Simulation summary

1. LaYZn2As2O2 (space group P4mm): r2SCAN lattice vibrational entropy at 50 K 26.4 J/(mol K), lattice vibrational entropy at 100 K 84.0 J/(mol K), lattice vibrational entropy at 200 K 180.8 J/(mol K), lattice vibrational entropy at 298 K 249.6 J/(mol K), lattice vibrational entropy at 600 K 380.8 J/(mol K), lattice vibrational entropy at 1000 K 481.6 J/(mol K)
2. rhombohedral Al4C3 (space group R-3m): r2SCAN lattice vibrational entropy at 50 K 1.4 J/(mol K), lattice vibrational entropy at 100 K 11.2 J/(mol K), lattice vibrational entropy at 200 K 47.6 J/(mol K), lattice vibrational entropy at 298 K 86.1 J/(mol K), lattice vibrational entropy at 600 K 182.0 J/(mol K), lattice vibrational entropy at 1000 K 264.6 J/(mol K) [observed: standard entropy = 89 J/(mol K) (trigonal, 298.15 K)]
3. chromium(II) bromide (CrBr2) (space group C2/m, monoclinic): r2SCAN+U+rVV10 lattice vibrational entropy at 50 K 20.4 J/(mol K), lattice vibrational entropy at 100 K 50.7 J/(mol K), lattice vibrational entropy at 200 K 93.9 J/(mol K), lattice vibrational entropy at 298 K 121.8 J/(mol K), lattice vibrational entropy at 600 K 173.1 J/(mol K), lattice vibrational entropy at 1000 K 210.9 J/(mol K)
4. Ba2Mn(PO4)2 (space group P21/c, monoclinic): r2SCAN+U lattice vibrational entropy at 50 K 34 J/(mol K), lattice vibrational entropy at 100 K 98 J/(mol K), lattice vibrational entropy at 200 K 205 J/(mol K), lattice vibrational entropy at 298 K 289 J/(mol K), lattice vibrational entropy at 600 K 472 J/(mol K), lattice vibrational entropy at 1000 K 624 J/(mol K)
5. 3R-indium monoselenide (InSe): r2SCAN+rVV10 lattice vibrational entropy at 50 K 15.4 J/(mol K), lattice vibrational entropy at 100 K 35.4 J/(mol K), lattice vibrational entropy at 200 K 64.4 J/(mol K), lattice vibrational entropy at 298 K 83.0 J/(mol K), lattice vibrational entropy at 600 K 117.2 J/(mol K), lattice vibrational entropy at 1000 K 142.4 J/(mol K) [observed: standard entropy = 82.2 J/(mol K) (298.15 K, adiabatic calorimetry)]
6. Ag6SiO4(SO4) (space group I41/amd, tetragonal): r2SCAN lattice vibrational entropy at 50 K 64 J/(mol K), lattice vibrational entropy at 100 K 166 J/(mol K), lattice vibrational entropy at 200 K 322 J/(mol K), lattice vibrational entropy at 298 K 435 J/(mol K), lattice vibrational entropy at 600 K 670 J/(mol K), lattice vibrational entropy at 1000 K 862 J/(mol K)
7. C12H6MnN2O4 (space group C2/c): r2SCAN+rVV10 lattice vibrational entropy at 50 K 28 J/(mol K), lattice vibrational entropy at 100 K 82 J/(mol K), lattice vibrational entropy at 200 K 182 J/(mol K), lattice vibrational entropy at 298 K 270 J/(mol K), lattice vibrational entropy at 600 K 505 J/(mol K), lattice vibrational entropy at 1000 K 745 J/(mol K)
8. NaBaPdH3 (space group P63/mmc, hexagonal): r2SCAN lattice vibrational entropy at 50 K 26.4 J/(mol K), lattice vibrational entropy at 100 K 64.2 J/(mol K), lattice vibrational entropy at 200 K 120.6 J/(mol K), lattice vibrational entropy at 298 K 161.4 J/(mol K), lattice vibrational entropy at 600 K 244.8 J/(mol K), lattice vibrational entropy at 1000 K 313.8 J/(mol K)
9. strontium thiogallate (SrGa2S4) (space group Cccm, orthorhombic): r2SCAN lattice vibrational entropy at 50 K 23.1 J/(mol K), lattice vibrational entropy at 100 K 70.0 J/(mol K), lattice vibrational entropy at 200 K 152.6 J/(mol K), lattice vibrational entropy at 298 K 212.8 J/(mol K), lattice vibrational entropy at 600 K 328.3 J/(mol K), lattice vibrational entropy at 1000 K 415.8 J/(mol K)
10. In3CrF6 (space group R-3, rhombohedral): r2SCAN+U lattice vibrational entropy at 50 K 67 J/(mol K), lattice vibrational entropy at 100 K 146 J/(mol K), lattice vibrational entropy at 200 K 266 J/(mol K), lattice vibrational entropy at 298 K 351 J/(mol K), lattice vibrational entropy at 600 K 515 J/(mol K), lattice vibrational entropy at 1000 K 640 J/(mol K)
11. La5Ta2O12 (space group C2/m, monoclinic): r2SCAN lattice vibrational entropy at 50 K 34 J/(mol K), lattice vibrational entropy at 100 K 120 J/(mol K), lattice vibrational entropy at 200 K 294 J/(mol K), lattice vibrational entropy at 298 K 439 J/(mol K), lattice vibrational entropy at 600 K 735 J/(mol K), lattice vibrational entropy at 1000 K 969 J/(mol K)
12. Cs2Ga2As2O (space group C2/m): r2SCAN+rVV10 lattice vibrational entropy at 50 K 42.7 J/(mol K), lattice vibrational entropy at 100 K 107.8 J/(mol K), lattice vibrational entropy at 200 K 203.7 J/(mol K), lattice vibrational entropy at 298 K 266.7 J/(mol K), lattice vibrational entropy at 600 K 384.3 J/(mol K), lattice vibrational entropy at 1000 K 472.5 J/(mol K)